DFT results

Task: estimate the r2SCAN meta-GGA result for BaLu2O4 (space group Fd-3m, #227).
Answer: electronic permittivity 3.78, ionic permittivity 12.0, refractive index 1.94, birefringence 0.000, reflectance below the gap 0.103 and electronic polarisability 13.5 Å³ per formula unit

Q: What does HSE06 hybrid DFT give for InSbSe3 (space group Pnma)?
A: The electronic permittivity is 10.0, the refractive index is 3.17, the birefringence is 0.368, the reflectance below the gap is 0.270 and the electronic polarisability is 24.3 Å³ per formula unit.

Q: What does HSE06 hybrid DFT give for La(SeO4)F (space group C2/m, #12)?
A: The electronic permittivity is 2.64, the refractive index is 1.63, the birefringence is 0.041, the reflectance below the gap is 0.057 and the electronic polarisability is 10.1 Å³ per formula unit.

Task: estimate the r2SCAN meta-GGA result for Ca4N2Se (space group Cmcm, #63).
Answer: electronic permittivity 5.89, ionic permittivity 17.1, refractive index 2.43, birefringence 0.028, reflectance below the gap 0.174 and electronic polarisability 20.4 Å³ per formula unit

Q: What does HSE06 hybrid DFT give for Ag3F4 (space group I-42d, #122)?
A: The electronic permittivity is 4.59, the refractive index is 2.14, the birefringence is 0.438, the reflectance below the gap is 0.132 and the electronic polarisability is 12.3 Å³ per formula unit.

Q: What does r2SCAN meta-GGA give for CaCrO4 (space group I4_1/amd, #141)?
A: The electronic permittivity is 3.41, the ionic permittivity is 4.60, the refractive index is 1.85, the birefringence is 0.104, the reflectance below the gap is 0.089 and the electronic polarisability is 8.70 Å³ per formula unit.

Q: What does HSE06 hybrid DFT give for Al5O3N3 (space group Pmm2, #25)?
A: The electronic permittivity is 3.29, the refractive index is 1.81, the birefringence is 0.060, the reflectance below the gap is 0.084 and the electronic polarisability is 12.8 Å³ per formula unit.

Q: What does r2SCAN meta-GGA give for BaGa2TeO6 (space group C2/c, #15)?
A: The electronic permittivity is 3.57, the ionic permittivity is 6.08, the refractive index is 1.89, the birefringence is 0.122, the reflectance below the gap is 0.095 and the electronic polarisability is 17.2 Å³ per formula unit.

Task: estimate the HSE06 hybrid DFT result for CsEuAsS3 (space group P2_1/c, #14).
Answer: electronic permittivity 4.60, refractive index 2.15, birefringence 0.103, reflectance below the gap 0.133 and electronic polarisability 21.7 Å³ per formula unit

Q: What does r2SCAN+U and HSE06 give for Y4MgMn3O12 (space group P-1, #2)?
A: The electronic permittivity is 5.03, the ionic permittivity is 12.5, the refractive index is 2.24, the birefringence is 0.093, the reflectance below the gap is 0.147 and the electronic polarisability is 30.4 Å³ per formula unit.

Q: What does r2SCAN and r2SCAN+rVV10 give for C4H6ClLiN2 (space group Pca21)?
A: The electronic permittivity is 2.28, the refractive index is 1.51, the birefringence is 0.143, the reflectance below the gap is 0.041, the electronic polarisability is 12.2 Å³ per formula unit and the highest polar longitudinal frequency is 3127 cm-1.

Q: What does r2SCAN and r2SCAN+rVV10 give for Ba2ZnTe2F2 (space group P-4m2, #115)?
A: The electronic permittivity is 5.23, the ionic permittivity is 6.34, the refractive index is 2.29, the birefringence is 0.289, the reflectance below the gap is 0.153 and the electronic polarisability is 25.7 Å³ per formula unit.

Q: What does HSE06 hybrid DFT give for SnGeS2 (space group Pmn2_1, #31)?
A: The electronic permittivity is 11.4, the refractive index is 3.38, the birefringence is 0.227, the reflectance below the gap is 0.295 and the electronic polarisability is 16.8 Å³ per formula unit.

Task: estimate the r2SCAN meta-GGA result for spinel ZnRh2O4.
Answer: electronic permittivity 7.19, ionic permittivity 3.84, refractive index 2.68, birefringence 0.000, reflectance below the gap 0.209 and electronic polarisability 12.4 Å³ per formula unit

Task: estimate the r2SCAN and r2SCAN+rVV10 result for AgInTeSe (space group I2_12_12_1, #24).
Answer: electronic permittivity 9.12, ionic permittivity 2.78, refractive index 3.02, birefringence 0.033, reflectance below the gap 0.253 and electronic polarisability 21.2 Å³ per formula unit

In experiments on SrMnO3 (cubic perovskite, Pm-3m), the electronic permittivity is 7.6 (ceramic, 300 K, infrared reflectivity above the phonon frequencies).
Q: What does PBEsol+U give for 4H-SrMnO3 (remark: has imaginary modes)?
A: The electronic permittivity is 6.35, the refractive index is 2.52, the birefringence is 0.343, the reflectance below the gap is 0.186, the electronic polarisability is 8.84 Å³ per formula unit and the highest polar longitudinal frequency is 814 cm-1.

Task: estimate the HSE06 hybrid DFT result for BiAuS2 (space group R-3m, #166).
Answer: electronic permittivity 8.18, refractive index 2.86, birefringence 0.089, reflectance below the gap 0.232 and electronic polarisability 18.9 Å³ per formula unit

Task: estimate the r2SCAN meta-GGA result for SrLaMgNbO6 (space group I-4, #82) (remark: has imaginary modes).
Answer: electronic permittivity 4.40, refractive index 2.10, birefringence 0.043, reflectance below the gap 0.125, electronic polarisability 16.0 Å³ per formula unit and highest polar longitudinal frequency 737 cm-1

Q: What does r2SCAN meta-GGA give for Cu3TaTe3S (space group R3m)?
A: The electronic permittivity is 8.18.

Q: What does r2SCAN and r2SCAN+rVV10 give for Sr3As2 (space group Pnma, #62)?
A: The electronic permittivity is 7.61, the ionic permittivity is 8.92, the refractive index is 2.76, the birefringence is 0.043, the reflectance below the gap is 0.219 and the electronic polarisability is 26.0 Å³ per formula unit.

As measured, Na2TiSi4O11 (I4/m) has a refractive index of 1.612 (narsarsukite, at 589 nm, tetragonal).
Q: What does HSE06 hybrid DFT give for Na2TiSi4O11 (space group I4/m)?
A: The electronic permittivity is 2.81, the refractive index is 1.67, the birefringence is 0.165, the reflectance below the gap is 0.064 and the electronic polarisability is 20.2 Å³ per formula unit.

Task: estimate the r2SCAN+U and HSE06 result for RbMnHP3O10 (space group C2/c, #15) (remark: has imaginary modes).
Answer: electronic permittivity 2.57, refractive index 1.60, birefringence 0.083, reflectance below the gap 0.054, electronic polarisability 18.1 Å³ per formula unit and highest polar longitudinal frequency 1426 cm-1

Q: What does r2SCAN meta-GGA give for Mg2(BO3)(OH) (space group P2_1, #4)?
A: The electronic permittivity is 2.27.

Q: What does HSE06 hybrid DFT give for TiMo(PO4)3 (space group R3c)?
A: The electronic permittivity is 3.54, the refractive index is 1.88, the birefringence is 0.061, the reflectance below the gap is 0.094 and the electronic polarisability is 25.2 Å³ per formula unit.

Q: What does HSE06 hybrid DFT give for BaCu(SeO4)2 (space group P-1, #2)?
A: The electronic permittivity is 3.11, the refractive index is 1.76, the birefringence is 0.100, the reflectance below the gap is 0.076 and the electronic polarisability is 16.4 Å³ per formula unit.

Task: estimate the r2SCANh result for LaPaSe4 (space group R-3m, #166).
Answer: electronic permittivity 9.17, lowest optical vibration at Γ 61 cm⁻¹ and highest vibration at Γ, with the longitudinal shift 226 cm⁻¹

Task: estimate the HSE06 hybrid DFT result for LuYO3 (space group C2, #5).
Answer: electronic permittivity 3.58, refractive index 1.89, birefringence 0.002, reflectance below the gap 0.095 and electronic polarisability 7.95 Å³ per formula unit

Task: estimate the HSE06 hybrid DFT result for LiPbP3O9 (space group P-1, #2).
Answer: electronic permittivity 2.81, refractive index 1.68, birefringence 0.030, reflectance below the gap 0.064 and electronic polarisability 16.0 Å³ per formula unit

Task: estimate the HSE06 hybrid DFT result for YAgHfS4 (space group Imma).
Answer: electronic permittivity 6.23, refractive index 2.50, birefringence 0.087, reflectance below the gap 0.183 and electronic polarisability 24.9 Å³ per formula unit

In the lab, Ni2SiO4 (orthorhombic, Pnma) shows a refractive index of 2.019 (at 589 nm, greatest principal value).
Task: estimate the PBEsol+U result for gamma-Ni2SiO4.
Answer: electronic permittivity 4.22, ionic permittivity 4.53, refractive index 2.05, birefringence 0.000, reflectance below the gap 0.119 and electronic polarisability 8.09 Å³ per formula unit

Task: estimate the r2SCAN and r2SCAN+rVV10 result for Ba3SrS4 (space group Cmmm).
Answer: electronic permittivity 4.40, ionic permittivity 7.93, refractive index 2.10, birefringence 0.001, reflectance below the gap 0.126 and electronic polarisability 31.7 Å³ per formula unit

Q: What does HSE06 hybrid DFT give for CaLaNS (space group R3m, #160)?
A: The electronic permittivity is 5.83, the refractive index is 2.42, the birefringence is 0.114, the reflectance below the gap is 0.172 and the electronic polarisability is 12.2 Å³ per formula unit.